Calculated properties

[HSE06@PBE] AlBN₂ (Pm): theoretical energy band gap = 2.77 eV
[r2SCAN+U] WAc₂LuO₆ (P2₁/c): density = 10.24 g/cc
[DFT-r2SCAN] ZnPt₂Gd₂ (Cmmm): largest atomic magnetic moment = 7.10 μ_B, magnetization = 0.00 T, magnitude of the spin polarization at the Fermi level = 0.0 %, E(lowest non-FM order) − E(FM) = -6 meV per magnetic atom
[DFT-r2SCAN] PdHgSn (F-43m): bulk modulus B = 75 GPa
[DFT-PBE] rock-salt BaS (Fm3̄m): bulk modulus B = 42 GPa; vs expt.: bulk modulus 39.42 GPa (powder)
[r2SCAN+D4] BiTeBr (P3m1): energy change ΔE on giving off solid Br = 1.20 eV atom⁻¹, first-step mass loss due to Br release = 19.2 %
[PBE0] ordered Sn₀.₇₅Si₀.₂₅O₂ (R3̄), +3% uniaxial strain along [11-20]: theoretical energy band gap = 3.48 eV
[PBEsol on HSE06 bands + spin-orbit coupling] ordered In₀.₅Al₀.₅P (P4̄m2), +2.4% biaxial strain in the (100) plane: directionally averaged hole mobility at 300 K = 217.2 cm² V⁻¹ s⁻¹, μ_p (∥ strained plane, avg., 300 K) = 95.79 cm² V⁻¹ s⁻¹, mobility of holes along the normal to the strained plane at T = 300 K = 460.0 cm² V⁻¹ s⁻¹
[DFT-r2SCAN] CuIrGe₄ (I4/mcm): density = 7.95 g/cc, formation energy with respect to competing phases = 223 meV per atom, cohesive energy per atom = 4.33 eV atom⁻¹, Fermi-level density of states = 0.21 per eV per atom
[DFT-HSE06] LaCN₂F (Cmcm): theoretical energy band gap = 3.98 eV
[DFT-r2SCAN] CrNa₃O₄ (I4̄2m): largest atomic magnetic moment = 0.76 μ_B, magnetization = 0.10 T, E(lowest non-FM order) − E(FM) = 0.0 meV per magnetic atom
[DFT-r2SCAN] distorted infinite-layer FeCaO₂: density = 4.26 g/cc, formation energy with respect to competing phases = 75 meV per atom, cohesive energy per atom = 5.39 eV atom⁻¹
[DFT-r2SCAN] OsReW₂B₂ (Fmm2): G = 172 GPa, elastic modulus = 447 GPa
[r2SCAN+rVV10] AuHgTlTe₂ (Pnma): G = 12 GPa, elastic modulus = 33 GPa
[r2SCAN with the coupling to phonons] Rh₂Ru₂ScY (Imm2): electronic heat capacity coefficient γ_el (r2SCAN functional) = 16.12 mJ/(mol K²)
[DFT-r2SCAN] Bi₂GeO₅ (Cmc2₁): density = 8.08 g/cc, formation energy with respect to competing phases = 8 meV per atom, cohesive energy per atom = 4.36 eV atom⁻¹
[HSE (33% exact exchange) defect energies in mass-action equations] SnO₂ doped to 10^15.8 cm⁻³ with gallium, grown at 1300 °C in 10^0 bar of hydrogen with the anion chemical potential a fraction 0.9 of the way from the anion-poor to the anion-rich limit, and subsequently annealed at 1000 °C (remark: hydrogen from H2 or its compound with the anion, whichever gives it the lower chemical potential): E_F at 300 K = 1.02 eV, base-10 logarithm of the equilibrium solubility in cm⁻³ = 18.68, supersaturation (μ − μ_sat) = -0.858 eV
[r2SCAN+rVV10] vacancy-ordered double perovskite PdRb₂Cl₆: density = 3.47 g/cc, formation energy with respect to competing phases = -80 meV per atom, cohesive energy per atom = 3.05 eV atom⁻¹
[DFT (LDA)] NiAs-type PdSb, +1% biaxial strain in the (0001) plane: density of states N(E) averaged over approximately E_F ± 0.2 eV = 0.467 states/eV per atom, mean carrier speed at the Fermi energy = 7.860 10⁵ m/s, strain-induced change in total energy = 2.225 meV per atom, direction-averaged in-plane stress σ_ip (positive for tension) = 1.586 GPa
[r2SCAN fit to orders, mean field] VO (Pmmn): mean-field T_N from exchange constants fitted to magnetic orderings = 1812 K
[DFT-r2SCAN] Ru₃Mn₃GeAs₂ (P6̄2m): density = 8.68 g/cc, formation energy with respect to competing phases = -12 meV per atom, cohesive energy per atom = 4.64 eV atom⁻¹, Fermi-level density of states = 0.12 per eV per atom
[DFT-PBEsol] Li₅Ba (P6/mmm): enthalpy of formation = 0.02 eV atom⁻¹
[DFT-PBE] ZrSF (P4/nmm): density = 5.40 g/cc, formation energy with respect to competing phases = 322 meV per atom, cohesive energy per atom = 5.66 eV atom⁻¹, Fermi-level density of states = 0.75 per eV per atom
[DFT-HSE06] YTlF₆ (P6̄m2): theoretical E_g^dir = 3.95 eV
[r2SCAN+rVV10] K₂SiAs₂ (Ibam): density = 2.94 g/cc, formation energy with respect to competing phases = -87 meV per atom, cohesive energy per atom = 3.14 eV atom⁻¹
[r2SCAN+rVV10] Na₅PS₄Br₂ (Amm2): net magnetic moment μ = 0.00 Bohr magnetons per atom
[DFT-r2SCAN] MoTiC₂ (P6₃/mmc): enthalpy of formation = -0.38 eV atom⁻¹
[DFT-r2SCAN] MgPbSe₂ (R3̄m): theoretical energy band gap = 1.03 eV
[DFT-r2SCAN] Zr₃LuC (Pm3̄m): density = 7.46 g/cc, formation energy with respect to competing phases = 187 meV per atom, cohesive energy per atom = 6.06 eV atom⁻¹, Fermi-level density of states = 0.96 per eV per atom
[PET-OMAD-S (machine-learned potential)] magnesite (MgCO3) (R-3c): elastic stiffness c44 = 57.26 GPa, Poisson's ratio (Voigt–Reuss–Hill average) = 0.231, polycrystalline P-wave velocity = 8.291 km/s, aggregate shear-wave velocity V_S = 4.907 km/s, Debye temperature (elastic) = 769.3 K; vs expt.: C44 54.8 GPa (ultrasonic), Poisson's ratio 0.247 (magnesite), longitudinal speed of sound 8.241 km/s (calcite type, 298 K, Hill average from measured single-crystal stiffnesses, ultrasonic pulse), transverse speed of sound 4.751 km/s (calcite type, 298 K, Hill average from measured single-crystal stiffnesses, ultrasonic pulse), Debye temperature 746.8 K (single crystal, 298 K, from elastic constants, Hill average from single-crystal elastic constants, ultrasonic pulse)
[DFT-PBEsol] SnPdAuIn (P3m1) (remark: without LO-TO splitting): highest optical phonon frequency at Γ = 196 cm^-1
[DFT-PBEsol] Ge₃C (R3m): enthalpy of formation = 0.56 eV atom⁻¹